## Y2GeO7C (#2)
r2SCAN results
calculated least direct gap: 5.02 eV

## Ga6As3P2Sb (#8), +2% uniaxial strain along [001]
PET-MAD-S 1.6 (machine-learned potential) results
energy relative to the unstrained cell: 3.368 meV/atom
uniaxial stress, positive in tension: 2.325 GPa

## CaO3 (Aea2)
PBEsol results
volume: 11.9 Å³ per atom

## Sc3Zn2Ga (P-3m1), +0.8% biaxial strain in the (0001) plane
HSE06 results
volume: 19.0 Å³ per atom

## PdSr (#221)
r2SCAN results
energy of formation: -0.54 eV per atom

## C20H12AgN3O3 (#2)
r2SCAN+rVV10 shifted to the HSE06 gap results
calculated onset above band gap: 0.13 eV
onset of direct absorption at 10 per μm: 3.24 eV
direct absorption at 589 nm: 0.00 per μm
efficiency of an ideal solar cell 0.5 μm thick by direct absorption: 4.2 %

## Ca6Si3O13H2 (#2)
r2SCAN results
volume: 12.4 Å³ per atom
measured: volume 12.45 Å³/atom (diffraction)

## TaAg3S3Se (#160)
PBEsol results
lowest optical phonon at the zone centre (negative if imaginary): 46.33 cm⁻¹
mean electronic relative permittivity: 5.255
mean lattice thermal conductivity at 300 K: 2.988 W/(m K)
lattice thermal conductivity across the c axis at 300 K: 2.916 W/(m K)
lattice thermal conductivity along the c axis at 300 K: 3.133 W/(m K)
mean lattice thermal conductivity at 300 K with a single isotope of each element: 2.998 W/(m K)

## In2GeSe (#122), holes
r2SCAN + SOC results
remark: The undoped crystal's own electrons and holes change the coefficient by 10 μV/K or more up to 10¹⁸ per cm³ at 300 K, up to 10¹⁹ at 600 K and up to 10²⁰ at 900 K, and the second set's often at heavier doping and lower temperature too. Those values, of which some even have their sign reversed, hang on the gap, and on giving electrons and holes the same relaxation time. r2SCAN usually makes a gap too narrow. HSE06 gives these bands a gap of 0.43 eV
Seebeck coefficient at 900 K (doping 1e+18 per cm³): -80 μV/K
Seebeck coefficient at 900 K (doping 1e+19 per cm³): 39 μV/K
Seebeck coefficient at 900 K (doping 1e+20 per cm³): 303 μV/K
Seebeck coefficient at 900 K (doping 1e+21 per cm³): 148 μV/K

## InAu2Ca2 (#127)
r2SCAN results
shear modulus: 19.6 GPa
Young's modulus: 52.8 GPa
Poisson ratio: 0.34
density: 8.04 g/cm³
hydrostatic bulk modulus: 56.3 GPa
universal anisotropy index: 1.0

## PbSnO3 (Cmcm)
PBEsol results
remark: without LO-TO splitting
top optical phonon: 609 cm⁻¹

## Ruddlesden-Popper Ni2K3F7
r2SCAN+U results
mean phonon frequency (K): 136 cm-1
mean phonon frequency (Ni): 242 cm-1
mean phonon frequency (F): 260 cm-1